PBEsol ΔSCF, scaled to measurement gives rhombohedral K2Y3BO4N2 [R-3m] a predicted lowest Ce³⁺ 4f → 5d excitation energy of 2.45 eV.